1. cotunnite (lead(II) chloride) (space group No. 62): HSE06 calculated direct band gap 4.997 eV; vs observed: band gap 4.88 eV (orthorhombic, 298 K)
2. K4TlF5 (space group I4): LMBJ calculated direct band gap 6.440 eV
3. CTe2 (space group Pbcn): RS-DDH calculated direct band gap 1.928 eV
4. cubic disodium oxide (space group No. 225): GLLB-SC calculated direct band gap 5.833 eV
5. B20 iron monosilicide, +3% biaxial strain in the (001) plane: HSE12 (remark: doubtful: the k-points may have missed a band edge, or a crossing of bands) calculated direct band gap 1.977 eV; vs observed: unstrained FeSi (P213): smallest direct gap 0.08 eV (single crystal, 4.2 K, infrared reflectivity and THz spectroscopy)
6. C6H7NO3 (space group P21/m), at 1.5 GPa: HSE03 calculated direct band gap 4.069 eV
7. tetragonal Bi2Na2O2SSe (space group No. 99), +0.75% uniaxial strain along [001]: OFR2 calculated direct band gap 1.480 eV
8. tetragonal ordered MgS0.25Se0.5Te0.25 (space group No. 121): LAK calculated direct band gap 3.442 eV
9. rhombohedral Ag2BiCl6Li (space group No. 146): CAM-B3LYP calculated direct band gap 7.327 eV
10. Li3CuCl4 (space group R3m), (11-20) surface, 3.8 Å film: HISS calculated direct band gap 5.737 eV
11. orthorhombic CsCuSe (space group No. 63), +1.2% uniaxial strain along [100]: LDA calculated direct band gap 1.611 eV
12. rhombohedral Be2S5Zn3 (space group No. 160), at 5 GPa: HSE06 calculated direct band gap 4.272 eV, mh* (harmonic average over directions) 0.502 mₑ
13. orthorhombic ordered ZnSe0.25Te0.75 (space group No. 25): HSE06 calculated direct band gap 1.933 eV
14. orthorhombic ordered TlAuSe1.5S0.5 (space group No. 38), +2.4% uniaxial strain along [010], other dimensions held: HISS (remark: doubtful) calculated direct band gap 1.503 eV
15. orthorhombic O4PtSn (space group No. 65), +1.5% biaxial strain in the (100) plane: HSE06 calculated direct band gap 1.392 eV, elastic strain energy 9.508 meV per atom, avg. in-plane stress (+ = tension) 8.616 GPa
16. trigonal Al3As2Sb (space group No. 156), +1% biaxial strain in the (0001) plane: HSE06 calculated direct band gap 1.388 eV
17. monoclinic Cl2Cs2F4Ti (space group No. 12), (010) surface plane, 6.9 Å film: r2SCAN calculated direct band gap 3.882 eV
18. hexagonal O2RbY (space group No. 194): LAK calculated direct band gap 4.574 eV
19. orthorhombic AsB7N3P3 (space group No. 44): HSE06 calculated direct band gap 1.202 eV
20. monoclinic AsRuSb (space group No. 14), (010) surface plane, 16.1 Å film: HSEsol calculated direct band gap 0.620 eV
21. trigonal GaN6Sc4Y (space group No. 156): GW (G0W0@HSE06) calculated direct band gap 2.278 eV
22. monoclinic Ge3SSeTe (space group No. 8): HSEsol calculated direct band gap 0.551 eV
23. orthorhombic ordered In0.25Al0.75P0.25As0.75 (space group No. 25), at 8 GPa: TASK calculated direct band gap 2.109 eV
24. 2H-aluminium phosphide: HSE06 calculated direct band gap 3.306 eV; vs observed: AlP (cubic, F-43m): smallest direct gap 3.6 eV (4.2 K, at Γ point)